Simulation summary

YSc2InN (P4/mmm, no. 123), -0.75% axial strain in the [110] direction | r²SCAN | average volume per atom: 19.2 Å³ per atom
Pt2CrTiO6 (P2/m, no. 10) | r2SCAN+U | average volume per atom: 12.0 Å³ per atom
Ba4CdRe2O12 (R3m, no. 160) | r²SCAN | average volume per atom: 15.1 Å³ per atom
BaLa2Ge2S8 (Cc, no. 9) | r2SCAN+rVV10 | average volume per atom: 25.7 Å³ per atom
BaSr2InO (P4/mmm, no. 123) | MACE-MPA-0 (machine-learned potential) | average volume per atom: 30.4 Å³ per atom
Ni2Ti3V(PO4)6 (P1, no. 1) | r2SCAN+U | average volume per atom: 12.0 Å³ per atom
NbVTe4 (P2/m, no. 10) | r2SCAN+rVV10 | average volume per atom: 27.3 Å³ per atom
CdSn3Ta2O9 (Cm, no. 8) | r²SCAN | average volume per atom: 14.4 Å³ per atom
Ga2ScAsS3 (Cm, no. 8) | DFT-LDA | average volume per atom: 23.1 Å³ per atom
ZnSc2Au (Fm-3m, no. 225) | PET-OMAD-S (machine-learned potential) | average volume per atom: 18.4 Å³ per atom
Ta2NbV (P4/mmm, no. 123) | r²SCAN | average volume per atom: 17.1 Å³ per atom
C10H7N3 (P-1, no. 2) | r2SCAN+rVV10 | average volume per atom: 9.7 Å³ per atom [experimental value: volume = 10.36 Å³/atom (114 K, diffraction)]